Computed values

Fe4Ir2GaGe (P-4m2) was studied in LAK, where its magnetization M equals 1.48 μB per atom. FeMnSi2 (P4/mmm) was studied in r²SCAN, where its magnetization M equals 0.17 μB per atom. Within r²SCAN, V4Y3GdO16 (C222) is found to have a magnetization M of 0.29 μB per atom. Within r²SCAN, Mn2CoSi3 (Cmmm) (remark: not the ground state) is found to have a magnetization M of 0.79 μB per atom. Within r²SCAN+rVV10, IrCs2Br4Cl2 (I4/mmm) is found to have a magnetization M of 0.11 μB per atom. Within r²SCAN0, RuCs2F2Br4 (I4/mmm) is found to have a magnetization M of 0.22 μB per atom. RuCs2F6 (Fm-3m) was studied in LAK, where its magnetization M equals 0.22 μB per atom. Within r²SCAN, LaPt2Si2 (P4/nmm) is found to have a magnetization M of 0.00 μB per atom. Tc4Li2O9 (C2/c) was studied in r²SCAN, where its magnetization M equals 0.00 μB per atom. Within HSE, CaBa2P2 (P2_1/c) is found to have a magnetization M of 0.00 μB per atom. CuHg2Pt2O6 (C2/m) was studied in r²SCAN, where its magnetization M equals 0.00 μB per atom. Within r²SCAN, Ga2Ti6O (Fm-3m) is found to have a magnetization M of 0.00 μB per atom. Within r²SCAN, HfTiV4 (F-43m) is found to have a magnetization M of 0.00 μB per atom. Within r²SCAN, AlCo6Sc12 (Im-3) is found to have a magnetization M of 0.05 μB per atom. Within HSE06+D3, Sn12TeS23 (R3) is found to have a magnetization M of 0.00 μB per atom. Within r²SCAN+U, MnSn(BO3)2 (R-3) is found to have a magnetization M of 0.00 μB per atom. In experiments on MnSn(BO3)2 (R-3), the saturation moment per atom is 0.502 μB (powder, in a saturating field, 1.8 K, saturation magnetization in fields up to 14 T).